Simulation summary

PBEsol+DMFT predicts that MnAl in #221 has a γ of 43.38 mJ/(mol K²).
PBEsol+DMFT predicts that V$_{2}$In in #139 has a γ of 6.831 mJ/(mol K²).
r2SCAN meta-GGA gives Pt2Al3 in P-3m1 a constant-volume heat capacity (Cv, 50 K) of 28.0 J/(mol K), a constant-volume heat capacity (Cv, 100 K) of 65.0 J/(mol K), a constant-volume heat capacity (Cv, 200 K) of 101.0 J/(mol K), a constant-volume heat capacity (Cv, 298 K) of 112.5 J/(mol K), a constant-volume heat capacity (Cv, 600 K) of 121.5 J/(mol K) and a constant-volume heat capacity (Cv, 1000 K) of 123.5 J/(mol K).
r2SCAN meta-GGA gives Pd$_{2}$MnAl in #123 an energy above the hull (EAH) of 5 meV/atom, an atomization energy per atom of 4.49 eV/atom, an electronic density of states at the Fermi level N(E$_{F}$) of 0.25 per eV per atom, a band value of the electronic specific heat coefficient of 2.32 mJ/(mol K²) and a ρ$_{calc}$ of 8.44 g/cm^3.
r2SCAN meta-GGA gives Ca$_{2}$Mg$_{3}$Ga in #166 an energy above the hull (EAH) of 45 meV/atom, an atomization energy per atom of 2.24 eV/atom, an electronic density of states at the Fermi level N(E$_{F}$) of 0.61 per eV per atom, a band value of the electronic specific heat coefficient of 8.58 mJ/(mol K²) and a ρ$_{calc}$ of 2.40 g/cm^3.
r2SCAN+U predicts that Fe(TeO$_{3}$)F in #14 has a constant-volume heat capacity (Cv, 50 K) of 19.8 J/(mol K), a constant-volume heat capacity (Cv, 100 K) of 52.2 J/(mol K), a constant-volume heat capacity (Cv, 200 K) of 96.0 J/(mol K), a constant-volume heat capacity (Cv, 298 K) of 117.6 J/(mol K), a constant-volume heat capacity (Cv, 600 K) of 139.8 J/(mol K) and a constant-volume heat capacity (Cv, 1000 K) of 145.8 J/(mol K).
r2SCAN meta-GGA gives LaInO$_{3}$ in #185 a constant-volume heat capacity (Cv, 50 K) of 19.5 J/(mol K), a constant-volume heat capacity (Cv, 100 K) of 49.0 J/(mol K), a constant-volume heat capacity (Cv, 200 K) of 87.0 J/(mol K), a constant-volume heat capacity (Cv, 298 K) of 104.0 J/(mol K), a constant-volume heat capacity (Cv, 600 K) of 118.5 J/(mol K) and a constant-volume heat capacity (Cv, 1000 K) of 122.5 J/(mol K).
r2SCAN+rVV10, harmonic gives HgBe$_{2}$Te$_{3}$ in #31 an upper bound over lower bound of the lowest forbidden phonon frequency range (DFT-r2SCAN, 1 if there is none) of 2.2, a r2SCAN ZPE of 38.6 meV/atom and a lattice vibrational entropy (r2SCAN, T = 298 K) of 212.4 J/(mol K).
PBEsol+DMFT predicts that 1T-VTe$_{2}$ (-0.5% axial strain in the [0001] direction) has a γ of 15.270 mJ/(mol K²).
PBEsol+DMFT gives V$_{2}$FeCo$_{3}$ in #5 (+1.5% equibiaxial strain in (001)) a γ of 52.818 mJ/(mol K²).
r2SCAN meta-GGA gives Y2Pt4Zn3 in Cmce an energy above the hull (EAH) of 0.0 meV/atom, an atomization energy per atom of 4.91 eV/atom, an electronic density of states at the Fermi level N(E$_{F}$) of 0.33 per eV per atom, a band value of the electronic specific heat coefficient of 6.93 mJ/(mol K²), a ρ$_{calc}$ of 12.14 g/cm^3 and a formation energy E$_{f}$ calculated with spin–orbit coupling (SOC) of -0.949 eV/atom.
r2SCAN meta-GGA gives amorphous Fe56B22P22 (remark: a learned potential made the glass) a S$_{vib}$ at room temperature of 2.78 k_B per atom and a zero point energy E$_{ZP}$ of 54.2 meV/atom.
r2SCAN meta-GGA gives Ca$_{3}$MgAl$_{3}$Ge$_{2}$ in #189 an energy above the hull (EAH) of 90 meV/atom, an atomization energy per atom of 3.38 eV/atom, an electronic density of states at the Fermi level N(E$_{F}$) of 0.28 per eV per atom, a band value of the electronic specific heat coefficient of 6.03 mJ/(mol K²) and a ρ$_{calc}$ of 3.10 g/cm^3.
r2SCAN meta-GGA gives ScV$_{6}$Ga$_{6}$ in #71 an energy above the hull (EAH) of 122 meV/atom, an atomization energy per atom of 4.06 eV/atom, an electronic density of states at the Fermi level N(E$_{F}$) of 0.56 per eV per atom, a band value of the electronic specific heat coefficient of 17.2 mJ/(mol K²) and a ρ$_{calc}$ of 6.22 g/cm^3.
PBEsol+DMFT predicts that RuNi$_{2}$Pt$_{2}$Pd in #123 (+2% equibiaxial strain in (001)) has a γ of 35.436 mJ/(mol K²).
DFT (PBEsol) gives monoclinic NiP$_{2}$ in #15 a softest optical mode frequency at q = 0 (negative if unstable) of 98.01 cm-1, a mean coefficient of linear thermal expansion at room temperature of 2.746 ×10⁻⁶ K⁻¹, a mode-averaged Grüneisen parameter at room temperature of 0.336, an isobaric heat capacity at room temperature of 62.10 J/(mol K) and an entropy at 298.15 K of 64.56 J/(mol K). In the lab, it shows a standard entropy of 73.3 J/(mol K) (298 K). In the lab, NiP2 (cubic pyrite type, Pa-3) shows a heat capacity of 66.96 J/(mol K) (ceramic, 303.64 K, calorimetry with 4He cooling).
r2SCAN meta-GGA predicts that ordered Zr$_{0.5}$Ti$_{0.5}$Zn in #123 has an energy above the hull (EAH) of 19 meV/atom, an atomization energy per atom of 3.60 eV/atom, an electronic density of states at the Fermi level N(E$_{F}$) of 0.18 per eV per atom, a band value of the electronic specific heat coefficient of 0.88 mJ/(mol K²) and a ρ$_{calc}$ of 6.69 g/cm^3.
r2SCAN meta-GGA predicts that ScCrPt$_{4}$Ga$_{2}$ in #123 has an energy above the hull (EAH) of 58 meV/atom, an atomization energy per atom of 5.30 eV/atom, an electronic density of states at the Fermi level N(E$_{F}$) of 0.13 per eV per atom, a band value of the electronic specific heat coefficient of 2.48 mJ/(mol K²), a ρ$_{calc}$ of 13.9 g/cm^3 and a formation energy E$_{f}$ calculated with spin–orbit coupling (SOC) of -0.784 eV/atom.
r2SCAN+rVV10 predicts that YBi$_{5}$ in #65 has an energy above the hull (EAH) of 146 meV/atom, an atomization energy per atom of 3.08 eV/atom, an electronic density of states at the Fermi level N(E$_{F}$) of 0.63 per eV per atom, a band value of the electronic specific heat coefficient of 8.94 mJ/(mol K²), a ρ$_{calc}$ of 10.3 g/cm^3 and a formation energy E$_{f}$ calculated with spin–orbit coupling (SOC) of -0.244 eV/atom.
r2SCAN meta-GGA predicts that ZnIrTeO$_{6}$ in #163 has a phonon entropy S$_{ph}$(50 K) of 10.8 J/(mol K), a phonon entropy S$_{ph}$(100 K) of 41.4 J/(mol K), a phonon entropy S$_{ph}$(200 K) of 108.0 J/(mol K), a phonon entropy S$_{ph}$(298 K) of 167.4 J/(mol K), a phonon entropy S$_{ph}$(600 K) of 300.6 J/(mol K) and a phonon entropy S$_{ph}$(1000 K) of 409.5 J/(mol K).
PBEsol+DMFT predicts that CaPdPtGa$_{2}$ in #119 (at the lattice parameters of CaPdCuGa$_{2}$) has a γ of 5.445 mJ/(mol K²).
r2SCAN meta-GGA gives La$_{2}$Rh$_{3}$Al in #166 an energy above the hull (EAH) of 39 meV/atom, an atomization energy per atom of 5.52 eV/atom, an electronic density of states at the Fermi level N(E$_{F}$) of 0.37 per eV per atom, a band value of the electronic specific heat coefficient of 5.22 mJ/(mol K²) and a ρ$_{calc}$ of 8.86 g/cm^3.
PBEsol+DMFT gives Y$_{2}$NiAs$_{2}$ in #194 a γ of 3.780 mJ/(mol K²).
PBEsol+DMFT gives Mo$_{2}$ZnC in #166 a γ of 8.332 mJ/(mol K²).